* beryllium carbide in Fm-3m, cubic: PBE Poisson's ratio from the Hill-averaged bulk and shear moduli 0.087, isotropic aggregate V_P 14.38 km s⁻¹, S-wave velocity of the polycrystalline material 9.669 km s⁻¹, θ_D from the mean sound velocity 1662 K; vs measured: Poisson's ratio = 0.1
* Fe2Th in Fd-3m, cubic: r2SCAN volume per atom 17.4 Å3/atom; vs measured: Fe2Th (I4/mmm): volume = 26.69 Å³/atom (diffraction)
* BeCuF4 in Pnma, orthorhombic: r2SCAN+rVV10 (remark: the magnetic order is undecided) total magnetic moment per atom 0.00 μB/atom
* KZnAs in P63/mmc, +0.5% uniaxial strain along [0001]: PET-OMat-S (machine-learned potential) direction-averaged lattice contribution to the thermal conductivity at 300 K 3.291 W/mK, phonon thermal conductivity perpendicular to the c-axis at 300 K 4.302 W/mK, κ_L along the c axis at 300 K 1.270 W/mK, average lattice thermal conductivity of the isotopically pure crystal at 300 K 3.346 W/mK
* GaNaRb2Sb2 in Ibam, orthorhombic: r2SCAN+rVV10 total magnetic moment per atom 0.00 μB/atom
* MgAg2F8 in C2/m, monoclinic: r2SCAN theoretical electronic band gap 1.31 eV
* Mn3SeS2 in Cmcm, orthorhombic: r2SCAN volume per atom 17.9 Å3/atom
* PdB2S4 in P42/mnm: r2SCAN+rVV10 volume per atom 15.7 Å3/atom
* zincblende boron arsenide, (111)-plane biaxial strain: +2.4%: PBEsol (remark: without LO-TO splitting) highest optical phonon frequency at Γ 685 cm-1; vs measured: unstrained BAs (zinc blende, F-43m): highest zone-centre phonon = 698 cm⁻¹ (single crystal, 294 K, Raman spectroscopy)
* Ta9O25P in I-4, tetragonal: r2SCAN formation energy per atom -3.04 eV atom⁻¹
* Al2NiMo in Fm-3m, cubic: PBE density 6.300 g cm⁻³, ⟨d_NN⟩ 2.614 Å, length of lattice vector a 6.036 Å, mean distance between the molybdenum site and the 8 closest atoms 2.614 Å
* TiPtSb in F-43m: r2SCAN density 9.98 g cm⁻³, cohesive energy (E_coh) 5.02 eV atom⁻¹
* FeNiOF3 in Pmn21, orthorhombic: r2SCAN+U density 4.34 g cm⁻³, decomposition energy ΔE_d (compound minus competing phases) 37 meV per atom
* β-cristobalite silica in I-42d, tetragonal, (001)-plane biaxial strain: +2%: non-SCC DFTB (tight binding) volume per atom 14.5 Å3/atom; vs measured: unstrained SiO2 (P3121): volume = 12.62 Å³/atom (diffraction)
* Mo2BaN4 in P6322, hexagonal: PBEsol total magnetic moment per atom 0.00 μB/atom
* cubic inverse perovskite Ca3GeO: r2SCAN volume per atom 20.8 Å3/atom; vs measured: volume = 21.14 Å³/atom (diffraction)
* Mn3RbO6 in C2/m, monoclinic: r2SCAN maximum atomic magnetic moment μ_max 3.18 μ_B, E(lowest non-FM order) − E(FM) -14 meV per magnetic atom
* Au2BrCl in Pmma, orthorhombic, temperature: 300, carriers: holes, doping: 19: r2SCAN AMSET hole mobility along the second-best axis at 300 K 53 cm²/(V s), polar optical phonon (POP) fraction of intrinsic hole scattering at 300 K 90 %, μ_p from AMSET at 300 K and 10¹⁹ holes/cm³ 48 cm²/(V s), electrical conductivity σ computed with AMSET for 10¹⁹ cm⁻³ hole doping at 300 K 77 S/cm, deformation potential E_def of the valence band 2.1 eV, AMSET input high-frequency relative permittivity 5.4
* NaBF4 in I-42m, temperature: 300: self-consistent phonons (a learned potential corrected by r2SCAN, on DFT's structure as the potential relaxed it when warm) lowest static phonon frequency in the supercell at 300 K (SCPH, r2SCAN-corrected potential) 50 cm-1, SCPH static frequency of the lowest cell-doubling phonon at 300 K with an r2SCAN-corrected MLIP 53 cm-1, lowest static optical phonon frequency at Γ (SCPH, r²SCAN-corrected potential, 300 K) 108 cm-1, static frequency of the softest zone-centre optic mode, when that mode is polar, from SCPH at 300 K using an r²SCAN-corrected interatomic potential 108 cm-1, lattice anharmonicity σ from SCPH at 300 K, structure optimised using a machine-learned force field corrected to the r²SCAN meta-GGA 0.29, V(300 K) from SCPH with an ML potential corrected to r²SCAN 12.02 Å3/atom; vs measured: NaBF4 (Cmcm): volume = 12.11 Å³/atom (diffraction)
* CdTl2Se2 in Ibam, orthorhombic: HSE06 theoretical min. direct gap 1.47 eV
* MnB2O4 in Pbcn, orthorhombic: r2SCAN+U density 3.27 g cm⁻³, decomposition energy ΔE_d (compound minus competing phases) 50 meV per atom
* PoSeS in R3m, rhombohedral: r2SCAN+rVV10 formation energy per atom -0.10 eV atom⁻¹
* wurtzite GeC in P63mc: GW (G0W0 from PBE) theoretical direct gap E_g,dir 3.837 eV
* GeSb2STe3 in R3m, rhombohedral, 2D sheet, number of layers: 1: rev-vdW-DF2 cleavage energy 0.37 J m-2